As measured, LiCl (Fm-3m) has a band gap of 9.4 eV. When rock-salt LiCl is calculated with GW (G0W0@PBE), the calculated band-gap energy is 8.96 eV.
As measured, NaSbS2 (C2/c) has an optical gap of 1.73 eV (at room temperature, by diffuse reflectance, on a powder). When NaSbS2 (Cc, No. 9) is calculated with r²SCAN+rVV10, the calculated band-gap energy is 1.26 eV.
When antifluorite Li2S (Fm-3m, No. 225) is calculated with revPBE, the calculated band-gap energy is 4.50 eV.
When ThAg2 (P6/mmm, No. 191) is calculated with PBEsol, the calculated band-gap energy is 0.00 eV.